compound	unit cell volume (experimental)
CsCl (cubic CsCl type, Pm-3m, 2 atoms per cell, quoted experimental value)	69.93 Å³, or 34.97 Å³ per atom
PrAlO3 (R-3c, hexagonal axes, Z = 6, diffraction)	323.5 Å³, or 10.78 Å³ per atom
RbCuF3 (tetragonal distorted perovskite, I4/mcm, Z = 4)	284.3 Å³, or 14.21 Å³ per atom
TeH10C4S2Cl4 (P21, 42 atoms per cell, 120 K, diffraction)	610.8 Å³, or 14.54 Å³ per atom
Mg3N2 (cubic, Ia-3, 80 atoms per cell)	990.4 Å³, or 12.38 Å³ per atom
Si (Fd-3m, 8 atoms per cell, single crystal, 298.3 K)	160.1 Å³, or 20.01 Å³ per atom
SrZrO3 (orthorhombic perovskite, Pnma, Z = 4, 295 K, Pbnm setting, powder XRD)	276.7 Å³, or 13.83 Å³ per atom
PbTe (altaite, Fm-3m, Z = 4, synthetic material, X-ray diffraction)	267 Å³, or 33.37 Å³ per atom
CuH8C6IN2 (P21/c, 72 atoms per cell, 293 K, diffraction)	866.3 Å³, or 12.03 Å³ per atom
La4FeSb2S10 (Pbcm, Z = 4, 293 K, diffraction)	1526 Å³, or 22.43 Å³ per atom
Ge2Sb2Te5 (P-3m1, Z = 1, selected-area electron diffraction)	270.1 Å³, or 30.02 Å³ per atom
Yb2S3 (R-3c, hexagonal axes, 30 atoms per cell, diffraction)	726.1 Å³, or 24.20 Å³ per atom
GeAs (I4mm, 4 atoms per cell, powder, X-ray diffraction)	80.49 Å³, or 20.12 Å³ per atom
Fe2TiO4 (ulvöspinel, inverse spinel, Fd-3m, Z = 8)	621.3 Å³, or 11.09 Å³ per atom
YbAs (Fm-3m, 8 atoms per cell, diffraction)	185 Å³, or 23.12 Å³ per atom
BeH2O2 (P212121, 20 atoms per cell, diffraction)	147.6 Å³, or 7.38 Å³ per atom
(S8)3SbI3 (R3m, hexagonal axes, Z = 3, single crystal)	2362 Å³, or 28.12 Å³ per atom
FeAs (MnP-type orthorhombic, Pnma, 8 atoms per cell, Pnma setting, Guinier X-ray powder diffraction)	110.7 Å³, or 13.84 Å³ per atom
MnSiN2 (Pna21, Z = 4, diffraction)	174.3 Å³, or 10.89 Å³ per atom
SrFe12O19 (M-type hexagonal ferrite, P63/mmc, 64 atoms per cell)	685.8 Å³, or 10.72 Å³ per atom
PbO (P4/nmm, 4 atoms per cell, 2 K, diffraction)	78.58 Å³, or 19.64 Å³ per atom
C10H8N2Se (P-1, 42 atoms per cell, 110 K, diffraction)	452.7 Å³, or 10.78 Å³ per atom
GaAsO4 (α-quartz structure, P3121, Z = 3, 373 K, diffraction)	245.4 Å³, or 13.63 Å³ per atom
Rb2S (antifluorite, Fm-3m, Z = 4)	447.7 Å³, or 37.31 Å³ per atom
BaThO3 (cubic, Pm-3m, Z = 1)	89.92 Å³, or 17.98 Å³ per atom
NH4ReO4 (scheelite, I41/a, 40 atoms per cell)	448.8 Å³, or 11.22 Å³ per atom
Ca14Si19 (R-3c, hexagonal axes, 198 atoms per cell)	4470 Å³, or 22.58 Å³ per atom
CuGaSe2 (chalcopyrite, I-42d, 16 atoms per cell, 298 K)	346.2 Å³, or 21.64 Å³ per atom
NpTe2 (ZrSiS type, P4/nmm, 6 atoms per cell)	176.2 Å³, or 29.37 Å³ per atom
GdOs2 (P63/mmc, Z = 4, diffraction)	216.5 Å³, or 18.05 Å³ per atom
C8H13NS (P-1, Z = 2, 293 K, diffraction)	444.9 Å³, or 9.67 Å³ per atom
YbC6 (first-stage intercalation compound, hexagonal, P63/mmc, Z = 2, diffraction)	147.8 Å³, or 10.56 Å³ per atom